Simulation summary

| Formula | Space group | Case | Functional | Remark | Result | lab value |
|---|---|---|---|---|---|---|
| Ti2YLiO6 | R3 | -0.5% uniaxial strain along [11-20] | HSE06 | - | volume per atom 10.8 Å^3/atom | - |
| AlMnCo2 | Fm-3m | dilute Ga dopant | r²SCAN | it replaces Al; with a chemical potential of -1.0 eV for the replaced atom | heat of solution ΔH_sol from the pure element -0.47 eV | - |
| InLaF6 | Fm-3m | - | HSE06 | - | computed band gap 8.15 eV | - |
| NbTbO4 | C2/c | - | r²SCAN | without LO-TO splitting | highest phonon wavenumber at q = 0 (without LO–TO splitting) 812 cm^-1 | - |
| AlNiYb | P-62m | - | r²SCAN | - | Im ε_inter at ħω = 3 eV 11; Im ε_inter at ħω = 5 eV 5.3 | - |
| Y2TeSe2 | Immm | tellurium vacancy defect (Vac_Te) | HSE06 | further charges may be stable | (+2/+1) thermodynamic transition level above the valence band edge 1.67 eV; (+2/+1) thermodynamic transition level below the conduction band edge 0.47 eV | - |
| ZnCrY2C | P4/mmm | - | r²SCAN | - | color coordinate L* 74; color coordinate a* -2; CIE 1976 b* coordinate -1; CIELAB chroma C* 2 | - |
| ordered In0.2Al0.8Sb | Imm2 | antimony antisite on the aluminum site (Sb_Al), site 4d at 0 0.2 0.0 | r2SCAN+rVV10 with HSE06 band edges | further charges may be stable | zero-phonon line energy E_ZPL for capture of an electron by the defect with charge +1 0.88 eV; E_rel (e⁻ capture at q = +1) 0.10 eV; avg. phonon energy (e⁻ capture at q = +1) 25 meV; lower-bound Huang-Rhys factor for capture of an electron by the defect with charge +1 4.1; classical electron capture barrier for charge state +1 1.51 eV; photoluminescence peak energy for radiative recombination of a conduction-band electron with the defect in charge state +1 0.78 eV | - |
| BaCO3 | Pmmn | neutral C vacancy, C-rich | r²SCAN | - | Δμ_tot 0.0 Bohr magnetons | - |
| Lu/Ga2AsSb(110) contact | - | - | r2SCAN with HSE06 band edges | this method failed a lab check: a barrier's change between two contacts on one III–V crystal; this method failed a lab check: a barrier's change between two nitrides or other such compounds on Si or Ge | n-type SBH 0.04 eV; p-type SBH 0.37 eV | - |
| In2B2Al3As7 | R3m | - | r²SCAN | - | crystallographic density Dx 4.649 g/cm^3; average nearest-neighbor distance ⟨dNN⟩ 2.330 Å; lattice parameter a 3.935 Å; lattice constant c 68.45 Å; ⟨dNN⟩ (B site, 4-fold coordination) 2.287 Å | - |
| NiRu2B2 | P4/mbm | - | GGA-PBEsol | - | N(E) within ~0.4 eV of EF 0.635 states/eV per atom | - |
| CdTlRbI4 | P21/m | - | r2SCAN+rVV10 | - | Rb 4p orbital occupancy per atom 6.0; rubidium 4p band centre (filled states only, valence band top at zero) -9.91 eV; Tl 6s orbital occupancy per atom 2.0; thallium 6s band centre (filled states only, valence band top at zero) -3.88 eV; Tl 6p orbital occupancy per atom 0.9; Cd 4d orbital occupancy per atom 10 | - |
| Zn2IrV | F-43m | - | r²SCAN | - | C11 206 GPa; C12 197 GPa; C44 101 GPa | - |
| TlNi(BO3)2 | R-3 | - | HSE06 | - | size of the largest magnetic moment inside any nickel atomic sphere 0.96 Bohr magnetons | - |
| Be8Pt2LuLi | R3m | - | r²SCAN | - | formation energy from the elements -0.50 eV per atom | - |
| TaWB | P4/mbm | - | HSE06 | - | C33 524.6 GPa; C44 190.8 GPa; Hill-averaged Poisson ratio 0.233; aggregate compressional wave velocity VP 5.920 km/s; polycrystalline transverse sound velocity 3.495 km/s; Debye temperature from elastic constants 492.0 K | - |
| NbTaLa2S8 | C2 | - | MS2 | doubtful: it includes the strain energy of another functional's geometry | formation energy from the elements -1.50 eV per atom | - |
| USr2Na2S6 | C2/m | - | r2SCAN+rVV10 | - | energy above hull (E_hull) 73 meV per atom; cohesive energy Ec 4.55 eV per atom; crystallographic density Dx 3.78 g/cm^3; formation energy with SOC -1.785 eV per atom | - |
| CrMgNaF6 | P-31c | - | r2SCAN + SOC | - | m_orb(Cr) for M ∥ c -0.026 Bohr magnetons; orbital magnetic moment of chromium with spins along [1 −1 0] -0.025 Bohr magnetons | - |
| ZnHg2S3 | P3m1 | free holes | HSE06 + SOC | - | maximum S²σ/τ at 300 K 9.5 ×10¹⁰ W/(m K² s); maximum S²σ/τ at 600 K 21 ×10¹⁰ W/(m K² s); maximum S²σ/τ at 900 K 33 ×10¹⁰ W/(m K² s) | - |
| IrRh2Co | I4/mmm | - | r²SCAN | - | bulk modulus 271 GPa | - |
| C4H3O2N2I | P21 | - | r2SCAN+rVV10 | - | volume per atom 12.4 Å^3/atom | volume = 12.92 Å³/atom (298 K, diffraction) |
| C2H5LiO2 | Pbca | - | r2SCAN+rVV10 | - | avg. Bader vol. (Li) 3.1 Å3; avg. Bader vol. (H) 5.9 Å3; avg. Bader vol. (C) 7.3 Å3; avg. Bader vol. (O) 15.4 Å3 | - |
| ZnCu2SiS4 | Pc | at 300 K | r²SCAN | - | lattice contribution to the thermal conductivity 6.1 W m⁻¹ K⁻¹; isotopically pure lattice thermal conductivity 6.2 W m⁻¹ K⁻¹; lattice thermal conductivity of a polycrystal with 100 nm grains 2.4 W m⁻¹ K⁻¹; phonon thermal diffusivity Dph 3.0 mm²/s; volumetric heat capacity at constant volume 2.02 MJ/(m³ K); anharmonic phonon linewidth as a percentage of phonon frequency (weighted by heat capacity) 2.6 | - |
| ordered SnTe0.5Se0.5 | Pmc21 | - | r2SCAN+rVV10 | - | computed direct band gap 0.92 eV; computed SOC-corrected band gap 0.58 eV | - |
| AgLaTe2 | P21/c | at 300 K | r2SCAN+rVV10 | - | median free path ℓ of the phonons that carry heat 29 nm; median speed of heat-carrying phonons 1.5 km/s; median relaxation time of heat-carrying phonons 16 ps | - |
| MgZnIn2N2S2 | Pca21 | - | an estimate of the branch point (r2SCAN) | - | branch-point energy EBP above the valence-band edge 1.53 eV | - |
| SnIn2TeO8 | Cmmm | - | r²SCAN | - | formation energy from the elements -1.60 eV per atom | - |
| RbKPuBr6 | P-31c | - | HSE06 | - | computed band gap 2.19 eV | - |
| Bi2AgO3F | P21/m | - | r2SCAN+rVV10 | - | computed band gap 1.71 eV | - |
| NaK3P2O6F2 | P-3m1 | neutral phosphorus interstitial (P_i), 42-atom cell | HSE06 | - | computed largest spacing between adjacent energy levels near the Fermi level 2.175 eV; computed energy gap between occupied and unoccupied states 1.938 eV; total spin magnetic moment of the cell 1 Bohr magnetons; maximum spin magnetic moment on a single atom 0.104 Bohr magnetons | - |